We ran PBEsol+DMFT on ScTi2InC (P4/mmm) and found that its Sommerfeld coefficient γ is 9.515 mJ/(mol K²). We ran r²SCAN+rVV10 on amorphous Al-Na-O (cation ratio Al:Na = 71:29) (remark: a learned potential made the glass) and found that its vibrational entropy at 300 K is 1.95 k_B per atom and its zero-point vibrational energy is 82.7 meV atom⁻¹. Experiment gives RhBi2 (β) a density of 11.4 g/cm³ (X-ray). When monoclinic RhBi$_2$ (C2/m) is calculated with r²SCAN+rVV10, the E_above_hull is 56 meV atom⁻¹, the cohesive energy is 3.82 eV atom⁻¹, the density of states at the Fermi level is 0.51 per eV per atom, the band value of the electronic specific heat coefficient is 3.57 mJ/(mol K²), the density ρ is 11.55 g cm⁻³ and the formation energy with SOC is -0.124 eV atom⁻¹. We ran DFT-r2SCAN on hexagonal Sc$_3$Ni$_2$Al$_4$ (P$\bar{6}$) and found that its E_above_hull is 12 meV atom⁻¹, its cohesive energy is 4.60 eV atom⁻¹, its density of states at the Fermi level is 0.30 per eV per atom, its band value of the electronic specific heat coefficient is 6.30 mJ/(mol K²) and its density ρ is 4.01 g cm⁻³. We ran r²SCAN+rVV10 on orthorhombic BiSn$_5$Se$_7$ (Cmcm) and found that its E_above_hull is 48 meV atom⁻¹, its cohesive energy is 3.40 eV atom⁻¹, its density of states at the Fermi level is 0.37 per eV per atom, its band value of the electronic specific heat coefficient is 11.2 mJ/(mol K²), its density ρ is 6.43 g cm⁻³ and its formation energy with SOC is -0.397 eV atom⁻¹. When hexagonal Hf$_3$Zr$_3$CoSb$_2$ (P$\bar{6}$2m) is calculated with PBEsol+DMFT, the Sommerfeld coefficient γ is 17.379 mJ/(mol K²). When tetragonal CoPt$_4$Ni$_2$Cu (P4mm) is calculated with PBEsol+DMFT, the Sommerfeld coefficient γ is 69.240 mJ/(mol K²). When rhombohedral SrCaPdZn (R3m) is calculated with r²SCAN+rVV10, the E_above_hull is 32 meV atom⁻¹, the cohesive energy is 3.01 eV atom⁻¹, the density of states at the Fermi level is 0.53 per eV per atom, the band value of the electronic specific heat coefficient is 5.00 mJ/(mol K²) and the density ρ is 4.08 g cm⁻³. We ran DFT-r2SCAN on rhombohedral LaRh$_{12}$B$_6$ (R$\bar{3}$m) and found that its E_above_hull is 19 meV atom⁻¹, its cohesive energy is 6.05 eV atom⁻¹, its density of states at the Fermi level is 0.74 per eV per atom, its band value of the electronic specific heat coefficient is 33.1 mJ/(mol K²) and its density ρ is 9.96 g cm⁻³. Measurements on HgS (P3221) find a linear thermal expansion coefficient of 18.1 10⁻⁶/K (in the basal plane, 293 to 473 K), a linear thermal expansion coefficient of 17.78 10⁻⁶/K (cinnabar, in the basal plane, 298 K), a linear thermal expansion coefficient of 18.8 10⁻⁶/K (along c, 293 to 473 K) and a heat capacity of 48.8 J/(mol K) (α (cinnabar), 298 K). When cinnabar (HgS) (P3221) is calculated with PET-OMAD-S (machine-learned potential), the wavenumber of the lowest-lying optical phonon at the Brillouin zone centre (negative if imaginary) is 32.36 cm^-1, the coefficient of linear expansion at 300 K averaged over the three principal axes is 29.60 10⁻⁶/K, the CTE perpendicular to c at 300 K is 45.63 10⁻⁶/K, the linear thermal expansion coefficient parallel to the c axis at 300 K is -2.461 10⁻⁶/K, the heat-capacity-weighted average of the mode Grüneisen parameters at 300 K is 1.227 and the C$_p$ at 300 K is 48.32 J/(mol K). When tetragonal Sn$_3$SbTe$_2$ (I4mm) is calculated with r²SCAN+rVV10, the E_above_hull is 23 meV atom⁻¹, the cohesive energy is 3.20 eV atom⁻¹, the density of states at the Fermi level is 0.33 per eV per atom, the band value of the electronic specific heat coefficient is 4.68 mJ/(mol K²), the density ρ is 6.63 g cm⁻³ and the formation energy with SOC is -0.163 eV atom⁻¹. When monoclinic CaHPO$_3$·H$_2$O (P2$_1$/c) is calculated with r²SCAN+rVV10, the phonon entropy S$_{ph}$(50 K) is 8.1 J/(mol K), the phonon entropy S$_{ph}$(100 K) is 32.4 J/(mol K), the phonon entropy S$_{ph}$(200 K) is 84.6 J/(mol K), the phonon entropy S$_{ph}$(298 K) is 128.7 J/(mol K), the phonon entropy S$_{ph}$(600 K) is 231.3 J/(mol K) and the phonon entropy S$_{ph}$(1000 K) is 323.1 J/(mol K). When orthorhombic HfTi$_2$Sn (Pmmm) is calculated with PBEsol+DMFT, the Sommerfeld coefficient γ is 10.308 mJ/(mol K²). We ran r²SCAN+rVV10 on rhombohedral AgMgIn$_4$Se$_8$ (R3m) and found that its E_above_hull is 51 meV atom⁻¹, its cohesive energy is 3.33 eV atom⁻¹, its density of states at the Fermi level is 0.71 per eV per atom, its band value of the electronic specific heat coefficient is 23.5 mJ/(mol K²) and its density ρ is 5.67 g cm⁻³. When LuInB2O6 (R-3) is calculated with DFT-r2SCAN, the coefficient of linear expansion at 300 K averaged over the three principal axes is 3.806 10⁻⁶/K, the heat-capacity-weighted average of the mode Grüneisen parameters at 300 K is 0.750, the C$_p$ at 300 K is 161.1 J/(mol K) and the entropy at 298.15 K is 162.9 J/(mol K). We ran DFT-r2SCAN on orthorhombic Ta$_2$Nb$_4$Si$_5$ (Ibam) and found that its E_above_hull is 63 meV atom⁻¹, its cohesive energy is 6.51 eV atom⁻¹, its density of states at the Fermi level is 0.46 per eV per atom, its band value of the electronic specific heat coefficient is 11.9 mJ/(mol K²), its density ρ is 8.42 g cm⁻³ and its formation energy with SOC is -0.608 eV atom⁻¹. When orthorhombic Ba$_3$Au$_8$ (Immm) is calculated with DFT-r2SCAN, the E_above_hull is 24 meV atom⁻¹, the cohesive energy is 3.72 eV atom⁻¹, the density of states at the Fermi level is 0.27 per eV per atom, the band value of the electronic specific heat coefficient is 7.2 mJ/(mol K²), the density ρ is 11.21 g cm⁻³ and the formation energy with SOC is -0.659 eV atom⁻¹. We ran DFT-r2SCAN on trigonal GaB$_2$NSb$_2$ (P3m1) and found that its wavenumber of the lowest-lying optical phonon at the Brillouin zone centre (negative if imaginary) is 72.45 cm^-1, its coefficient of linear expansion at 300 K averaged over the three principal axes is 7.430 10⁻⁶/K, its CTE perpendicular to c at 300 K is 8.786 10⁻⁶/K, its linear thermal expansion coefficient parallel to the c axis at 300 K is 4.718 10⁻⁶/K, its heat-capacity-weighted average of the mode Grüneisen parameters at 300 K is 1.198 and its C$_p$ at 300 K is 115.14 J/(mol K). We ran PBEsol+DMFT on tetragonal Hf$_3$Mn$_2$Pd (P4/mmm) and found that its Sommerfeld coefficient γ is 11.562 mJ/(mol K²). When monoclinic Y$_4$SbTe$_2$Se (P2/m) is calculated with r²SCAN+rVV10, the E_above_hull is 33 meV atom⁻¹, the cohesive energy is 5.14 eV atom⁻¹, the density of states at the Fermi level is 0.43 per eV per atom, the band value of the electronic specific heat coefficient is 8.08 mJ/(mol K²), the density ρ is 6.05 g cm⁻³ and the formation energy with SOC is -1.651 eV atom⁻¹. We ran DFT-r2SCAN on Y4RhSb (C2/c) and found that its E_above_hull is 95 meV atom⁻¹, its cohesive energy is 4.82 eV atom⁻¹, its density of states at the Fermi level is 0.48 per eV per atom, its band value of the electronic specific heat coefficient is 6.84 mJ/(mol K²), its density ρ is 5.79 g cm⁻³ and its formation energy with SOC is -0.744 eV atom⁻¹. When orthorhombic NiCu (Pnma) is calculated with PBEsol+DMFT, the Sommerfeld coefficient γ is 7.312 mJ/(mol K²). We ran PBEsol+DMFT on monoclinic Ba$_4$Mo$_2$S$_5$O$_3$ (C2/m) and found that its Sommerfeld coefficient γ is 53.73 mJ/(mol K²). When CaMoO4 (I41/a) is measured, the linear thermal expansion coefficient is 15.9 10⁻⁶/K (scheelite, polycrystal, 298 to 1123 K, dilatometry), the Grüneisen parameter is 0.884 (293 K, Hill average from single-crystal elastic constants), the heat capacity is 114.3 J/(mol K) (298.15 K, low-temperature calorimetry) and the standard entropy is 29.3 cal/(mol K) (298 K). We ran PET-OMAD-S (machine-learned potential) on scheelite-type CaMoO$_4$ (I4$_1$/a) and found that its coefficient of linear expansion at 300 K averaged over the three principal axes is 14.74 10⁻⁶/K, its heat-capacity-weighted average of the mode Grüneisen parameters at 300 K is 1.442, its C$_p$ at 300 K is 116.34 J/(mol K) and its entropy at 298.15 K is 124.92 J/(mol K).